First-principles data

Formula  Symmetry  System  Functional  Remark  Result  observed
MgCdO2  P4/mmm  -  DFT-LDA  doubtful: it includes the strain energy of another functional's geometry  ΔE_f -2.01 eV atom⁻¹  -
P-3m1 La2O3(0001) on P3121 BaZnO2(10-10)  -  -  r2SCAN+rVV10  -  ideal work of separation 1.19 J/m2; minimum distance across the interface d_min 1.94 Å; interface dipole (ID) -0.23 eV  -
Zr2ON2  P1  O vacancy, 1a site (0.52, 0.06, 0.84), most favorable growth conditions for the defect  r2SCAN with HSE06 band edges  further charges may be stable  formation energy for E_F in the middle of the band gap 1.40 eV  -
LiSr2InGe2  Pnma  -  DFT (r2SCAN)  -  average volume per atom 25.3 A^3/atom  volume 25.23 Å³/atom (293 K, diffraction)
BaAl2Ge2O8  C2/c  substitutional Ga impurity at the Ge site, site (0.14, 0.07, 0.89), multiplicity 8, Wyckoff letter f  r2SCAN with HSE06 band edges  -  no-phonon line energy for electron trapping by the defect in charge state 0 3.64 eV; relaxation energy E_rel (electron capture, initial charge 0) 1.66 eV; mean phonon energy ħω for electron capture at q = 0 56 meV; lower bound on the Huang–Rhys factor S for electron capture in charge state 0 29.7; classical barrier height E_b for radiationless electron capture at defect charge 0 0.59 eV; PL peak position for radiative electron capture by the 0 charge state 1.98 eV  -
C15H15N3O2  P-1  -  r2SCAN+rVV10  -  computed energy gap 1.49 eV  -
ZrOs2/c-BN(001) Schottky contact  -  -  DFT (r2SCAN)  -  interface energy 3.33 J/m2  -
La4Au2In5  P2/m  -  DFT (r2SCAN)  -  L* 80; a* 0.00; CIE 1976 b* coordinate 9; metric chroma C*_ab 9  -
NaNdS2  R-3m  valence-band holes  hybrid DFT (HSE06)  -  absolute Seebeck coefficient S(T = 300 K) at doping level N = 1e+18 cm⁻³ 648 uV/K; absolute Seebeck coefficient S(T = 300 K) at doping level N = 1e+19 cm⁻³ 450 uV/K; absolute Seebeck coefficient S(T = 300 K) at doping level N = 1e+20 cm⁻³ 254 uV/K; absolute Seebeck coefficient S(T = 300 K) at doping level N = 1e+21 cm⁻³ 88 uV/K  -
CaZnAs  C2/m  electrons  HSE06 + spin-orbit coupling  -  absolute Seebeck coefficient S(T = 300 K) at doping level N = 1e+18 cm⁻³ -433 uV/K; absolute Seebeck coefficient S(T = 300 K) at doping level N = 1e+19 cm⁻³ -238 uV/K; absolute Seebeck coefficient S(T = 300 K) at doping level N = 1e+20 cm⁻³ -78 uV/K; absolute Seebeck coefficient S(T = 300 K) at doping level N = 1e+21 cm⁻³ -65 uV/K  -
Y3InO6  R-3  Y vacancy, defect formation energy minimized over growth conditions  r2SCAN with HSE06 band edges  -  formation energy E_f of the defect with charge +2 for a Fermi level at the top of the valence band 3.95 eV; formation energy E_f of the defect with charge +1 for a Fermi level at the top of the valence band 4.85 eV; formation energy E_f of the defect with charge 0 for a Fermi level at the top of the valence band 5.98 eV; formation energy E_f of the defect with charge -2 for a Fermi level at the top of the valence band 8.69 eV; formation energy E_f of the defect with charge -3 for a Fermi level at the top of the valence band 10.98 eV  -
Sr2Pt  C2/m  -  r2SCAN+rVV10  -  resistivity × MFP, worst axis 42.4 ×10⁻¹⁶ Ω m²  -
Ba3MgTaNbO9  P3m1  neutral O vacancy (next to 1 Mg and 1 Ta), 30 atoms/cell  GW (G₀W₀@r2SCAN)  -  computed maximum gap around the Fermi energy 2.476 eV  -
V12FeSi3  Pmmm  -  DFT (r2SCAN)  -  G 100 GPa; Young's modulus 257 GPa; Poisson coefficient 0.28; calculated density 6.15 g/cm³; K 197 GPa; universal anisotropy 0.08  -
Hf3Zr3GaBi2  P-62m  -  DFT (r2SCAN)  -  B_0 112 GPa  -
Cs3NiF7  P4/mbm  -  r2SCAN+U  -  ΔE_f -2.51 eV atom⁻¹  -
tetragonal Cu2ZnGeSe4(101)/cubic CdSe(110) heterojunction  -  -  r2SCAN+rVV10 with HSE06 band edges  -  hole barrier from the film into the substrate 0.711 eV; electron barrier from the substrate into the film 0.116 eV  -
Y2O(CN2)2  C2/c  -  hybrid DFT (HSE06)  -  computed energy gap 4.74 eV  -
Cs6Cr2O7  P21/c  -  r2SCAN+U  -  V_zz(Cr) -0.42 ×10²¹ V/m²; (V_xx − V_yy)/V_zz at the Cr site 0.43; unsigned quadrupole coupling constant (QCC) of Cr 1.54 MHz; Cr NQR frequency ν_NQR (highest line) 0.791 MHz  -
Sr3CdSb2O9  P-3m1  same cell size and shape as Sr3ZnSb2O9  DFT (r2SCAN)  -  computed min. direct gap 1.961 eV  -
Fe6Ni5Rh  Cmmm  -  DFT (r2SCAN)  -  calculated density 8.78 g/cm³; energy relative to competing phases 36 meV/atom; cohesive energy 4.81 eV atom⁻¹; electronic density of states at the Fermi level N(E_F) 0.70 per eV per atom  -
Ba3Ag2Si2  C2/m  -  DFT (r2SCAN)  -  interband imaginary permittivity ε″ at 3 eV 8.1; interband imaginary permittivity ε″ at 5 eV 5.4  -
ZrNb2Mn  P4/mmm  +4.5% uniaxial strain along [110], other dimensions held  revTPSS  -  average DOS within approximately ±0.2 eV of the Fermi level 0.991 states/eV per atom; mean magnitude of the group velocity on the Fermi surface 3.479 10⁵ m/s  -
Ca5NbN5  Cm  -  DFT (r2SCAN)  -  hole effective mass at 8 degrees from the direction perpendicular to the bc plane 2.6 m_e; hole effective mass along [010] 5.5 m_e; hole mass 8° off the c-axis 7.8 m_e  -